Computed values

CrMn5Fe2 intermetallic [I4/mmm, tetragonal] / r2SCAN meta-GGA / relative change in magnetic moment per unit volumetric strain, (dM/M)/(dV/V) 0.68 / B 109 GPa
cobalt chromium germanide Co2CrGe [Fm-3m, cubic] / r2SCAN meta-GGA / relative change in magnetic moment per unit volumetric strain, (dM/M)/(dV/V) 0.25 / B 221 GPa
Ba6CuAu intermetallic [P-31c, trigonal] / r2SCAN meta-GGA / relative change in magnetic moment per unit volumetric strain, (dM/M)/(dV/V) 0.23 / B 12.4 GPa
LiCe2MnS5 [Cmc21] / r2SCAN meta-GGA / relative change in magnetic moment per unit volumetric strain, (dM/M)/(dV/V) 0.35 / B 63.3 GPa
Zr2FeIr intermetallic [Fm-3m, cubic] / r2SCAN meta-GGA / relative change in magnetic moment per unit volumetric strain, (dM/M)/(dV/V) 1.95 / B 168 GPa
BaSc(AsO4)2 [C2/m] / r2SCAN meta-GGA / relative change in magnetic moment per unit volumetric strain, (dM/M)/(dV/V) 0.26 / B 39.6 GPa
B2 CoTi / r2SCAN meta-GGA / relative change in magnetic moment per unit volumetric strain, (dM/M)/(dV/V) 2.09 / B 161 GPa [observed: bulk modulus = 154 GPa]
Ti3Co4Zn [R-3m] / r2SCAN meta-GGA / relative change in magnetic moment per unit volumetric strain, (dM/M)/(dV/V) 2.49 / B 167 GPa